Measurements on K2Mo3O10 (C2/c) find a density of 3.64 g/cm³ (single crystal, X-ray density, X-ray diffraction). HSE06 hybrid DFT predicts that K$_2$Mo$_3$O$_{10}$ (C2/c, monoclinic) has a calculated E$_g$^dir of 5.03 eV, a calculated E$_g$^SOC of 5.02 eV, a ρ of 3.41 g cm⁻³ and a decomposition energy (negative if stable) of -16 meV atom⁻¹. HSE06 hybrid DFT predicts that MgGaAlO$_4$ (Imma, orthorhombic) has a calculated E$_g$^dir of 5.47 eV. HSE06 hybrid DFT predicts that Rb2InWF6 (Fm-3m) has a calculated E$_g$^dir of 3.14 eV. HSE06 hybrid DFT predicts that C$_{34}$H$_{18}$O$_2$ (C2, monoclinic) has a calculated E$_g$^dir of 2.60 eV and a calculated E$_g$^SOC of 2.45 eV. HSE06 hybrid DFT predicts that KCuCl2 (R-3m) has a calculated E$_g$^dir of 5.09 eV and a calculated E$_g$^SOC of 4.71 eV. HSE06 hybrid DFT predicts that Cu$_3$WO$_6$ (Pa$\bar{3}$, cubic) has a calculated E$_g$^dir of 3.42 eV. In the lab, CdO (Fm-3m) shows a smallest direct gap of 2.22 eV (polycrystal, optical, degenerate n-type, annealed at 800 C, Burstein-shifted, photocurrent spectroscopy) and an optical gap of 2.5 eV (direct). HSE06 hybrid DFT gives zinc-blende CdO a calculated E$_g$^dir of 0.99 eV and a calculated E$_g$^SOC of 0.97 eV. HSE06 hybrid DFT predicts that Ca$_5$MnS$_6$ (C2/m, monoclinic) has a calculated E$_g$^dir of 3.46 eV. r2SCAN meta-GGA gives Na$_3$Sc$_2$NpS$_6$ (C2/m, monoclinic) a calculated E$_g$^dir of 0.79 eV. HSE06 hybrid DFT gives AgIn2O2(OH)4 (P-1) a calculated E$_g$^dir of 3.01 eV and a calculated E$_g$^SOC of 2.66 eV. HSE06 hybrid DFT gives Li$_5$YO$_4$ (P2/m, monoclinic) a calculated E$_g$^dir of 5.94 eV and a calculated E$_g$^SOC of 5.94 eV. HSE06 hybrid DFT predicts that K$_3$YIr$_2$Te$_6$ (C2/m, monoclinic) has a calculated E$_g$^dir of 1.75 eV and a calculated E$_g$^SOC of 1.25 eV. HSE06 hybrid DFT predicts that Ca$_2$AmSbO$_6$ (Pc, monoclinic) has a calculated E$_g$^dir of 3.28 eV. HSE06 hybrid DFT gives Li$_3$RhNp$_2$Se$_6$ (C2/m, monoclinic) a calculated E$_g$^dir of 1.20 eV. r²SCAN+rVV10 gives C$_{14}$H$_{15}$NO$_7$ (P2$_1$, monoclinic) a calculated E$_g$^dir of 2.88 eV. HSE06 hybrid DFT gives Hg2Cd3O4(OH)Cl (C2/m) a calculated E$_g$^dir of 2.00 eV. r²SCAN+U predicts that Bi$_2$CoPdO$_6$ (P2$_1$/c, monoclinic) has a calculated E$_g$^dir of 1.07 eV and a calculated E$_g$^SOC of 0.98 eV. HSE06 hybrid DFT gives K3CrH7 (Fmm2) a calculated E$_g$^dir of 4.64 eV. r2SCAN meta-GGA gives Li$_3$Mn$_2$PaSe$_6$ (C2/m, monoclinic) a calculated E$_g$^dir of 1.20 eV and a calculated E$_g$^SOC of 1.03 eV. HSE06 hybrid DFT predicts that Cd$_2$MnPaO$_6$ (P$\bar{1}$, triclinic) has a calculated E$_g$^dir of 3.30 eV and a calculated E$_g$^SOC of 3.09 eV. HSE06 hybrid DFT predicts that Li$_3$YAc$_2$Se$_6$ (C2/m, monoclinic) has a calculated E$_g$^dir of 2.55 eV, a calculated E$_g$^SOC of 2.39 eV and a calculated SOC-corrected minimum direct gap of 2.47 eV. r2SCAN meta-GGA gives ZnTa2N4 (Fd-3m) a calculated E$_g$^dir of 0.56 eV. HSE06 hybrid DFT predicts that C$_{12}$S$_2$Cl$_{10}$ (C2/c, monoclinic) has a calculated E$_g$^dir of 3.64 eV and a calculated E$_g$^SOC of 3.52 eV. Experimentally, SiO2 (P42/mnm) has an optical gap of 8.75 eV (single crystal, 290 K, optical absorption threshold). Experimentally, SiO2 (hexagonal, P3121) has a band gap of 8.9 eV (direct). HSE06 hybrid DFT predicts that SiO$_2$ (Imma, orthorhombic) has a calculated E$_g$^dir of 7.17 eV and a calculated E$_g$^SOC of 7.17 eV. HSE06 hybrid DFT predicts that Pb3TiO5 (Pmmn) has a calculated E$_g$^dir of 3.50 eV. As measured, InSe (R3m) has a smallest direct gap of 1.35 eV (rhombohedral). revPBE+D3 gives γ-InSe a calculated E$_g$^dir of 0.38 eV. r2SCAN meta-GGA predicts that CePbRa$_{2}$O$_{6}$ (R$\bar{3}$) has a calculated E$_g$^dir of 2.50 eV and a calculated E$_g$^SOC of 2.33 eV. GW (G₀W₀@r²SCAN) predicts that Mg(HSO$_4$)$_2$ (P2$_1$/c, monoclinic) has a calculated E$_g$^dir of 10.02 eV, a Z factor at the valence band edge of 0.82 and a quasiparticle residue at the bottom of the conduction band of 0.88. HSE06 hybrid DFT predicts that SrCaS2 (P63/mmc) has a calculated E$_g$^dir of 3.89 eV and a calculated E$_g$^SOC of 3.18 eV. HSE06 hybrid DFT gives CaCrF$_4$ (I4/mcm, tetragonal) a calculated E$_g$^dir of 5.00 eV. HSE06 hybrid DFT predicts that Ca$_3$SnF$_2$ (Cmcm, orthorhombic) has a calculated E$_g$^dir of 1.46 eV, a calculated E$_g$^SOC of 1.38 eV and a calculated SOC-corrected minimum direct gap of 1.38 eV. HSE06 hybrid DFT gives CsCoBr3 (C2/m) a calculated E$_g$^dir of 3.95 eV.